DFT results

With HSE06 hybrid DFT, we obtain for LiNd5S8 in I-4 an E_f of -2.21 eV/atom.
With r2SCAN+rVV10, we obtain for RbTlSiTe2S in C2/m an E_f of -0.71 eV/atom.
With DFT (PBE), we obtain for PbVO5SeF in Pbca an E_f of -1.71 eV/atom.
With r2SCAN+U, we obtain for VCaSi2O7 in C2 an E_f of -3.02 eV/atom.
Experimentally, Cr3Ga (Pm-3n) has a formation enthalpy of -47.2 kJ/mol, or -0.1223 eV/atom (powder, 298 K, direct synthesis calorimetry). With BEEF-vdW, with its ensemble's spread, we obtain for A15 Cr3Ga in Pm-3n an E_f of 0.00 eV/atom.
With r2SCAN meta-GGA, we obtain for Nb3C3Sb in Pmmm an E_f of -0.03 eV/atom.
Calculations on Ir6RuW in P4/mmm with r2SCAN meta-GGA yield an E_f of -0.15 eV/atom.
Calculations on AZTS in I-4 with HSE06 hybrid DFT yield an E_f of -0.51 eV/atom.
With N12, we obtain for Ga4Pt3Sr in P4/mmm an E_f of -0.67 eV/atom.
Calculations on AgPdZr4 in Cmmm with MACE-MPA-0 (machine-learned potential) yield an E_f of -0.28 eV/atom.
With r2SCAN+SOC, we obtain for Ti3Te4 in P63/m (remark: doubtful: it includes the strain energy of another functional's geometry) an E_f of -0.85 eV/atom.
Calculations on Na7SbO6 in R3 with MACE-MPA-0 (machine-learned potential) yield an E_f of -1.54 eV/atom.